compound; symmetry; case; theory; remark; result; lab value
monoclinic In3Ga7; C2/m; -; DFT-r2SCAN; -; "avg. Bader vol. (In) 24.3 Å3; avg. Bader vol. (Ga) 19.8 Å3"; -
monoclinic CaSnC4N4S4; C2; -; DFT-PBEsol; -; formation energy from the elements -0.12 eV/atom; -
tetragonal KMnP; P4/nmm; -; DFT-r2SCAN; -; "electric field gradient Vzz at K 0.121 ×10²¹ V/m²; potassium electric field gradient (EFG) asymmetry parameter 0.00; absolute value of eQV_zz/h at the potassium nucleus 0.176 MHz; highest NQR transition frequency for K 0.088 MHz; electric field gradient Vzz at Mn 2.83 ×10²¹ V/m²; manganese electric field gradient (EFG) asymmetry parameter 0.00"; -
Co(C2H8N2)(C2O4); P-1; -; r2SCAN+rVV10 shifted to the HSE06 gap; -; "long-wavelength refractive index 1.64; ion-clamped dielectric constant 2.70; real part of the complex refractive index at 589 nm 1.67; long-wavelength refractive-index anisotropy 0.221; birefringence (λ = 589 nm) 0.243; Abbe value 41"; -
tetragonal YFe2Al2B; P4/mmm; -; DFT-r2SCAN; -; "Y 4d electron count per atom (filled states) 2.2; occupied Y 4d band center relative to the Fermi level -2.28 eV; Fe 3d electron count per atom (filled states) 6.9; occupied Fe 3d band center relative to the Fermi level -2.43 eV; Al 3p electron count per atom (filled states) 2.3; occupied Al 3p band center relative to the Fermi level -2.97 eV"; -
hexagonal Mn3SbTe3; P63/m; at a temperature of 300 K; r2SCAN+rVV10; "metallic, and in good metals electrons carry most of the heat; the lattice part leaves out scattering by electrons, so may be too high"; "κL along a 0.86 W/(m·K); κL,b 0.86 W/(m·K); κL along c 1.9 W/(m·K)"; -
orthorhombic YPtAu2; Cmcm; -; DFT-r2SCAN; -; "electric field gradient Vzz at Y 6.80 ×10²¹ V/m²; yttrium electric field gradient (EFG) asymmetry parameter 0.23"; -
monoclinic Pt3CuSn; C2/c; -; DFT-r2SCAN; -; bulk modulus B 203 GPa; -
tetragonal SrCaCr2O8; I-4m2; mobile holes (h⁺); r2SCAN + SOC; The holes are so heavy that they may hop rather than move in bands, which the calculation assumes; "Seebeck coefficient at 900 K and a carrier concentration of 1e+18 cm⁻³ 892 uV/K; Seebeck coefficient at 900 K and a carrier concentration of 1e+19 cm⁻³ 694 uV/K; Seebeck coefficient at 900 K and a carrier concentration of 1e+20 cm⁻³ 496 uV/K; Seebeck coefficient at 900 K and a carrier concentration of 1e+21 cm⁻³ 298 uV/K"; -
sarcopside-type Ni3(PO4)2; -; -; r2SCAN+U; -; formation energy from the elements -2.00 eV/atom; -
Y3Sc4Ir4; Immm; -; DFT-r2SCAN; -; "avg. Bader vol. (Y) 15.8 Å3; avg. Bader vol. (Sc) 12.0 Å3; avg. Bader vol. (Ir) 34.9 Å3"; -
monoclinic Na3Ca2MoO6; C2/m; -; r2SCAN+U; -; E(VB) − E(VB−1) in the spin channel of the valence-band maximum 1.58 eV; -
t-HfO2; -; under biaxial strain of +3% in the (110) plane, other dimensions fixed; DFT-r2SCAN; -; theoretical bandgap energy 5.16 eV; unstrained HfO2 (monoclinic, P21/c): band gap 5.8 eV
orthorhombic Li4I3Br; Pmn21; -; r2SCAN+rVV10; -; "energy above the ground-state hull 7 meV per atom; cohesive energy (E_coh) 2.99 eV/atom; calculated density 3.37 g/cc; DFT+SOC formation energy -1.438 eV/atom"; -
orthorhombic TaMn2B; Cmcm; -; MACE-MPA-0 (machine-learned potential); -; bulk modulus B 260 GPa; -
triclinic C11H10CdN2O5; P-1; -; r2SCAN + SOC; -; "valence-band spin splitting 0.00 meV; spin-splitting parameter α of the valence band 0.00 eV Å; conduction-electron spin splitting 0.00 meV; k-linear conduction-band spin-splitting coefficient 0.00 eV Å"; -
cubic Rb2O(111) deposited on rhombohedral Al2O3(0001); -; -; r2SCAN+rVV10; -; "separation work 2.42 J m-2; d_min (film–substrate) 1.84 Å; interfacial dipole shift -5.67 eV"; -
orthorhombic Rh6Zn5Sb; Immm; -; DFT-r2SCAN; -; "shear elastic modulus 85.2 GPa; Young's modulus 223 GPa; Poisson coefficient 0.31; calculated density 10.7 g/cc; inverse volume compressibility 194 GPa; AU 0.35"; -
cubic Cs4PbGe3Br12; Im-3m; -; r2SCAN+rVV10; -; "germanium electric field gradient (EFG) asymmetry parameter 0.00; absolute value of eQV_zz/h at the germanium nucleus 9.24 MHz; highest NQR transition frequency for Ge 1.54 MHz"; -
tetragonal Li2SrSiTe4; I-42m; -; DFT-HSE06; -; theoretical lowest direct bandgap 1.32 eV; -
TiOF; P4/mmm; -; r2SCAN+DMFT at 600 K with no U on the anions; -; "DMFT optical spectral weight below 0.5 eV relative to band theory 75 %; DMFT luminous transmittance of a 10 nm thick metallic film 90 %; flat-surface solar absorptivity calculated by DMFT 41.5 %; DMFT-calculated linear absorption coefficient for 5000 nm light 43.9 per μm; reflectance at a wavelength of 5000 nm from dynamical mean-field theory 96 %; Eg from paramagnetic DMFT optics 0.0 eV"; -
amorphous tungsten-oxygen (25 at.% W and 75 at.% O); -; lithium interstitial defect, average over sites, Fermi level at the valence band maximum, chemical potential of Li set to bcc metal; DFT-r2SCAN; "the same calculation in HSE06 failed its lab check; a learned potential made the glass"; "ΔEf (charge state +1) -5.44 eV; ΔEf (charge state 0) -2.89 eV"; -
monoclinic PbSn2ZnS4; Cm; -; DFT-HSE06; -; frequency of the lowest Γ-point optical mode (negative values denote imaginary frequencies) 44.97 cm^-1; -
hexagonal Y2Ir7B3; P6/mmm; -; DFT-r2SCAN; -; "density of states at the Fermi level with spin-orbit coupling 0.51 per eV per atom; cohesive energy Ec including the spin-orbit interaction 6.60 eV/atom"; -
rock-salt MgSe; -; -; r2SCAN+rVV10; -; bulk modulus B 68 GPa; bulk modulus 62.8 GPa (powder, energy-dispersive X-ray diffraction under pressure)
monoclinic NaSb; P21/c; -; r2SCAN0; -; theoretical lowest direct bandgap 1.89 eV; band gap 0.8 eV (monoclinic, approximate)
trigonal SrZrV2O8; P-3m1; -; DFT-r2SCAN; -; "Zr 4d electron count per atom (filled states) 1.7; band center ε_4d − E_VBM of occupied Zr states -3.23 eV; V 3d electron count per atom (filled states) 2.9; band center ε_3d − E_VBM of occupied V states -2.97 eV; O 2p electron count per atom (filled states) 4.9; band center ε_2p − E_VBM of occupied O states -1.95 eV"; -
scheelite-type RbTcO4; I41/a; -; DFT-r2SCAN; -; formation energy from the elements -1.85 eV/atom; -
rhombohedral B2Sc3N5; R3m; -; DFT-PBEsol; -; "frequency of the lowest Γ-point optical mode (negative values denote imaginary frequencies) -135.7 cm^-1; mean high-frequency relative permittivity 7.599; isotropically averaged refractive index n(λ → ∞) 2.757; birefringence (ne − no) -0.105"; -
tetragonal ZrTiAg2Si4; P4mm; -; DFT (LDA); -; density of states within about 0.2 eV of the Fermi energy 0.397 states/eV per atom; -
amorphous zirconium-aluminum-oxygen (18.2 at.% Zr, 18.2 at.% Al and 63.6 at.% O); -; vacancy on the oxygen site, site-averaged, EF at the VBM, chemical potential referenced to molecular O2; DFT-HSE06; "this method failed its lab check; a learned potential made the glass"; "ΔEf (charge state +2) -2.00 eV; ΔEf (charge state +1) 2.01 eV; ΔEf (charge state 0) 6.04 eV; ΔEf (charge state -1) 10.80 eV; ΔEf (charge state -2) 15.63 eV"; -
Fe2TiSi; Fm-3m; no spin; DFT-r2SCAN; -; formation energy from the elements -0.53 eV/atom; -